Calculated properties

| compound | symmetry | method | computed HISS band gap [eV] | computed E_g^dir − E_g (HISS) [eV] | observed |
|---|---|---|---|---|---|
| HgGaAsBr2 | Fddd, No. 70 | HISS | 2.76 | 0.01 | - |
| LiSi2As3 | Cmc21, No. 36 | HISS | 2.01 | 0.32 | - |
| ordered Mg0.25Zn0.75O | Cm, No. 8 | HISS | 4.00 | 0.00 | Mg0.25Zn0.75O (alloy, P63mc): band gap = 3.83 eV (film, optical absorption) |